DFT results

| Crystal | Symmetry | Case | measured | Functional | Remark | Theoretical band gap [eV] |
|---|---|---|---|---|---|---|
| NaCl-type SrTe | - | +1.6% biaxial strain in the (001) plane, other dimensions held | unstrained SrTe (Fm-3m): smallest direct gap = 3.6 eV (optical spectroscopy) | HSE06@PBE | - | 2.48 |
| tetragonal CaCdMg | P4/nmm | - | - | r2SCAN | - | 0.00 |
| CsPdF6 | R-3 | - | - | r²SCAN+rVV10 | - | 0.00 |
| B3 AlP | - | +0.8% biaxial strain in the (110) plane | unstrained AlP (F-43m): band gap = 2.45 eV (300 K, indirect absorption edge) | r²SCAN+D3(BJ) | - | 1.86 |
| tetragonal Al5MoTiW | P4/mmm | - | - | r2SCAN | - | 0.00 |
| Li2SiTeO6 | C2 | - | - | r²SCAN+rVV10 | - | 4.11 |
| monoclinic Be2La2O7Ti | C2/c | - | - | DD-r²SCANH with spin-orbit coupling | - | 5.30 |
| β-Br8Nb3 | - | - | optical gap = 0.37 eV (layer-dimerized low-temperature phase, single crystal, FTIR transmission spectroscopy) | PBE+D3(BJ) | doubtful: the gap is so narrow that the bands may be crossed or inverted | 0.06 |
| hexagonal La2O3 | - | - | band gap = 6.0 eV (indirect, approximate) | DD-RSH-CAM with spin-orbit coupling | - | 6.30 |
| NaSbF6 | Fm-3m | - | - | r2SCAN | - | 6.11 |
| monoclinic CLu3N | C2/m | - | - | HSE06 | - | 0.00 |
| trigonal O9Sr4Ta2 | P321 | - | O9Sr4Ta2 (cubic): band gap = 4.81 eV (powder) | HSE06 | - | 5.44 |
| rhombohedral Cs2F3MoO3Rb | R3m | - | - | HSE06 | - | 5.56 |
| hexagonal AsHfPd | P-62m | - | - | r2SCAN | - | 0.00 |
| tetragonal Br3CsPb | I4/mcm | - | - | PBE0@PBE | - | 2.74 |
| rhombohedral F3Sn | R-3 | - | - | r²SCAN+rVV10 | - | 3.57 |
| tetragonal Pd3Si | I4/mcm | - | - | r2SCAN | - | 0.00 |
| cubic Cs2Po | Fm-3m | - | - | HSE06 | - | 2.18 |
| C2Ca-I | I4/mmm | - | - | GW (G0W0@PBE) | - | 3.18 |
| rhombohedral Ca2ClP | R-3m | - | - | HSE06 | - | 2.22 |
| cubic HNSi | P2_13 | - | - | r2SCAN | - | 4.24 |
| Li2Sr3Zn2P4 | P-3m1 | - | - | r²SCANh | - | 1.28 |
| Sc3OsAl3Si2 | P-62m | - | - | r2SCAN | - | 0.00 |
| orthorhombic perovskite O3OsSr | - | - | - | r2SCAN | - | 0.00 |